Task: estimate the DFT (r2SCAN) result for Nb2Fe3Ir in P63/mmc.
Answer: net moment 0.0 μB per atom

Task: estimate the DFT (r2SCAN) result for Pd<sub>5</sub>Pt<sub>3</sub> in #166.
Answer: hydrostatic bulk modulus 203 GPa

Q: What does DFT (r2SCAN) give for the V<sub>N</sub>[0] defect in Sr<sub>2</sub>NF (strontium nitride fluoride) in #227 (nitrogen chemical potential at its upper limit)?
A: The defect formation energy is 2.9 eV.

Task: estimate the r2SCAN with HSE06 band edges result for the Mn<sub>Ga</sub> defect in SrGa<sub>2</sub>O<sub>4</sub> (strontium gallate) in #14 (4e (0.22, 0.56, 0.37), under optimal growth conditions for forming this defect) (remark: further charges may be stable).
Answer: formation energy with Fermi level at valence band top (charge +2) -3.34 eV, formation energy with Fermi level at valence band top (charge +1) -1.71 eV and formation energy with Fermi level at valence band top (charge -1) 4.54 eV

Q: What does r2SCAN+rVV10 give for R-3m RbYS2(0001) on I4/mmm Ba2ZrS4(110)?
A: The work of separation is 0.264 J/m² and the shortest distance across is 3.50 Å.

Q: What does HSE06+SOC give for conduction electrons in CaZn(SO<sub>4</sub>)<sub>2</sub> in #12?
A: The Seebeck coefficient at 300 K (doping 1e+18 per cm³) is -412 μV/K, the Seebeck coefficient at 300 K (doping 1e+19 per cm³) is -221 μV/K and the Seebeck coefficient at 300 K (doping 1e+20 per cm³) is -73 μV/K.

Q: What does GW (G0W0 from r2SCAN) give for MgV<sub>5</sub>O<sub>10</sub> in #1?
A: The distance between the two spins' valence tops is 3.07 eV, the distance between the two spins' conduction bottoms is 0.46 eV, the quasiparticle weight at valence top is 0.61 and the quasiparticle weight at conduction bottom is 0.62.

Task: estimate the DFT (PBEsol) result for Nb<sub>4</sub>VSn<sub>2</sub> in #166.
Answer: elastic constant C13 86.70 GPa, elastic constant C33 297.9 GPa, elastic constant C44 56.94 GPa, largest spin moment on one atom 0.841 μB, Poisson's ratio (Hill average) 0.313 and longitudinal speed of sound in a polycrystal 5.309 km/s

Task: estimate the DFT (r2SCAN) result for BaSr<sub>2</sub>In<sub>6</sub>O<sub>12</sub> in #174 (temp. 600 K).
Answer: cubic forces at classical thermal displacements percent of harmonic 24, four phonon percent of heat carrying phonons scattering 11 and tunnelling percent of conductivity 24

Q: What does DFT (r2SCAN) give for Mg4Ir2Au in I4/mmm?
A: The permittivity at 633 nm (ε1) is -0.37 and the permittivity at 633 nm (ε2) is 17.

Q: What does r2SCAN+rVV10 give for the (10-10) surface of BaPdO3 in P63/mmc (remark: perhaps lowered by a distortion)?
A: The surface energy is 1.1 J/m².

Task: estimate the DFT (r2SCAN) result for CrSi (chromium monosilicide) in #129.
Answer: mean Bader charge (Cr) 0.31 e and mean Bader charge (Si) -0.31 e

Q: What does DFT (r2SCAN) give for ordered FeSb<sub>0.5</sub>As<sub>1.5</sub> in #6?
A: The states at Fermi level with spin-orbit coupling is 0.21 per eV per atom.

Q: What does MS-PBEl give for CaPbSe<sub>2</sub> in #65?
A: The volume is 29 Å³ per atom.

Experiment gives ZrO2 (monoclinic, P21/c) a smallest direct gap of 5.3 eV (electron energy loss spectroscopy).
Q: What does hybrid DFT (HSE06) give for ZrO<sub>2</sub> (zirconium oxide) in #143?
A: The calculated least direct gap is 4.83 eV.

Task: estimate the DD-r2SCANH result for Li<sub>2</sub>SiS<sub>3</sub> in #36.
Answer: calculated band gap 5.0 eV